Within DFT (r2SCAN), AgCrSnSe4 in Imma is found to have an elastic stiffness C11 of 94.6 GPa, an elastic stiffness C12 of 39.1 GPa, an elastic stiffness C13 of 50.2 GPa, an elastic stiffness C22 of 113 GPa, an elastic stiffness C23 of 58.1 GPa and an elastic stiffness C33 of 86.5 GPa.
FrUCl5 in C2/m was studied in r2SCAN+U, where its U-projected spin moment magnitude from a calculation with spin-orbit coupling equals 1.77 μ_B.
Within r2SCAN+rVV10, Rb2Ta3Cl9 in C2/m is found to have a distance to the convex hull of 0.0 meV per atom, an atomisation energy per atom of 4.56 eV per atom, a density of 4.72 g/cm^3 and a formation energy E_f calculated with spin–orbit coupling (SOC) of -1.808 eV per atom.
XeCl2 in I4/mmm was studied in SevenNet-0+D3(BJ) (machine-learned potential) (remark: doubtful: it relaxed to a cell whose proportions differ from the given one's by over 8%), where its minimum optical phonon frequency ω_min at the Γ point (imaginary modes negative) equals 66.84 cm⁻¹.
Within r2SCAN+rVV10, LiAgNpBr6 in P-31c is found to have an effective DOS N_v (T = 300 K) of 5.1e+20 cm^-3, a splitting between the top valence band and the next same-spin band of 0.00 eV and a separation of the valence-band edges of the two spin channels of 0.11 eV.
Cr2AlC in R3m was studied in DFT (r2SCAN) (remark: metallic, and in good metals electrons carry most of the heat), where its B/G equals 1.29, its longitudinal speed of sound equals 8.06 km/s, its shear-wave speed c_s equals 4.97 km/s, its average elastic wave velocity v_m equals 5.48 km/s, its Debye temperature (Θ_D) equals 729 K and its κ_min equals 2.0 W/(m·K). In experiments on Cr2AlC (211 MAX phase, P63/mmc), the longitudinal speed of sound is 7550 m/s, the transverse speed of sound is 4770 m/s and the Debye temperature is 673 K (calorimetric).
Within DFT (r2SCAN), BaAl4 in I4/mmm (+0.75% biaxial strain in the (001) plane) is found to have a minimum optical phonon frequency ω_min at the Γ point (imaginary modes negative) of 68.46 cm⁻¹.
Within PET-OMat-S (machine-learned potential), LaGa3Al4 in P4/mmm is found to have a C44 of 37.02 GPa, a ν (Hill average) of 0.337, a polycrystalline longitudinal sound velocity of 4.650 km/s, a polycrystalline transverse sound velocity of 2.304 km/s and a θ_D from the mean sound velocity of 282.3 K.
Within DFT (r2SCAN), the (111) surface of Ti6Ga2C in Fm-3m (ending in Ti3Ga over C) is found to have a surface formation energy of 1.83 J m-2.
K2NbF6 in P42/mnm was studied in DFT (r2SCAN), where its calculated lowest direct bandgap equals 0.86 eV.
C2/m CuAl(10-1) grown on P6/mmm YCu5(10-10) was studied in r2SCAN+rVV10, where its separation work equals 3.25 J m-2, its shortest interatomic distance across the interface equals 2.34 Å and its V_CPD equals 0.03 eV.
Within HSE06@PBE, neutral interstitial O (O_i) in anatase-type SnO2 in I41/amd (calculated in a cell of 30 atoms) is found to have a calculated widest gap in the density of states around E_F of 2.807 eV and a calculated electronic gap between occupied and empty levels of 2.807 eV. Measurements on undoped SnO2 (rutile, P42/mnm) find a band gap of 3.8 eV (powder, UV-vis-NIR diffuse reflectance).
Within r2SCAN+U, Ca2NiWO6 in C2/m is found to have a Néel temperature T_N of 32 K, a mean-field ordering temperature of 41 K, a Weiss temperature of -47 K, a magnon band width of 11 meV and a maximum spin wave speed c_max of 7.7 km/s. As measured, Ca2NiWO6 (P21/c) has a Néel temperature of 52.5 K (by magnetic susceptibility, on a polycrystal).
Within hybrid DFT (HSE06), CoTe2 in P63mc is found to have a bandgap calculated with spin–orbit coupling (SOC) of 0.00 eV. In the lab, CoTe2 (Pnnm) shows a band gap of 0 eV (a metal, no gap).
Tl3Cr2HfSe6 in C2/m was studied in DFT (r2SCAN), where its ρλ product along the least favorable axis equals 104 ×10⁻¹⁶ Ω m² and its degree of spin polarization of the current equals 94 %.
Within DFT (r2SCAN), Ca2GdO3 in P-3m1 is found to have a shortest Ca–O bond length of 2.39 Å and a shortest Gd–O bond length of 2.44 Å.
Within DFT (r2SCAN), the (100) surface of SrAuBi2 in P4/nmm (4.7 Å film) is found to have a mean NN distance of 3.009 Å, a geometric slab thickness excluding atomic radii of 3.340 Å and a minimum distance between any two atoms of 2.805 Å.
Li4FeP2 in Immm was studied in hybrid DFT (HSE06), where its calculated electronic band gap equals 0.00 eV.
WCrIr6 in P-6m2 was studied in DFT (r2SCAN), where its V_zz(W) equals -6.41 ×10²¹ V/m², its W quadrupolar asymmetry parameter η_Q equals 0.00, its V_zz(Cr) equals -0.39 ×10²¹ V/m², its Cr quadrupolar asymmetry parameter η_Q equals 0.00, its size of the Cr NMR quadrupolar coupling C_Q equals 1.42 MHz and its Cr NQR frequency ν_NQR (highest line) equals 0.710 MHz.
Au3Ge2Bi2 in C2/m was studied in r2SCAN+rVV10, where its ε′(633 nm) equals -16 and its imaginary part of the dielectric constant at a wavelength of 633 nm equals 24.
AgGa2AsTe2 in I-4m2 was studied in hybrid DFT (HSE06), where its calculated E_g^dir equals 0.720 eV.
CaFe4Sb12 in Im-3 (↑↓↑↓ spin stacking of (110) planes) was studied in SCAN (remark: doubtful: it includes the strain energy of another functional's geometry), where its E − E_FM (reference started ferromagnetic) equals 11.72 meV per Fe atom.
Within DFT (PBEsol), BeMgGe2P4 in I-4 is found to have a harmonic mean of the directional hole effective masses of 0.286 mₑ.
Within DFT (r2SCAN), NiIrSn2 in P-3m1 is found to have a formation energy of -0.25 eV per atom.
Ga2Al3As5 in I-4m2 was studied in DFT (r2SCAN), where its minimum optical phonon frequency ω_min at the Γ point (imaginary modes negative) equals 69.75 cm⁻¹.
Within DFT (r2SCAN), HfZr4Ag in P4/mmm is found to have a number of 5d electrons per hafnium atom in filled states of 3.0, a centre of gravity of the occupied Hf 5d states with respect to the Fermi energy of -1.47 eV, a number of 4d electrons per zirconium atom in filled states of 3.1, a centre of gravity of the occupied Zr 4d states with respect to the Fermi energy of -1.45 eV, a number of 4d electrons per silver atom in filled states of 9.7 and a centre of gravity of the occupied Ag 4d states with respect to the Fermi energy of -5.37 eV.
A P substitutional on N (P_N) (next to 1 Li, 1 Nb and 4 Sc) in LiSc2NbN4 in Fmm2 (1 out of 16) was studied in r2SCAN+D3(BJ), where its ΔE_sub equals 3.85 eV.
Within DFT (r2SCAN), Ni2PtZn4 in I4/mmm is found to have a Ni 3d partial density of states at the Fermi level per eV per Ni atom of 0.44, a Pt 5d partial density of states at the Fermi level per eV per Pt atom of 0.082 and a Zn 3d partial density of states at the Fermi level per eV per Zn atom of 0.007.
Ba3Ag3In8 in C2/m was studied in DFT (r2SCAN), where its ρλ product along the least favorable axis equals 31.7 ×10⁻¹⁶ Ω m².
Electrons in InGaO3 in R-3 was studied in r2SCAN + spin-orbit coupling, where its S (900 K, doping 1e+18 cm⁻³) equals -442 uV/K, its S (900 K, doping 1e+19 cm⁻³) equals -249 uV/K and its S (900 K, doping 1e+20 cm⁻³) equals -92 uV/K.
Within hybrid DFT (HSE06), BaLaCuS3 in P21/m is found to have a calculated electronic band gap of 1.77 eV.
marsturite (NaCaMn3Si5O14(OH)) was studied in r2SCAN+U, where its V_zz(Na) equals -1.46 ×10²¹ V/m², its Na quadrupolar asymmetry parameter η_Q equals 0.57, its size of the Na NMR quadrupolar coupling C_Q equals 3.67 MHz, its Na NQR frequency ν_NQR (highest line) equals 1.93 MHz, its V_zz(Ca) equals 3.66 ×10²¹ V/m² and its Ca quadrupolar asymmetry parameter η_Q equals 0.76.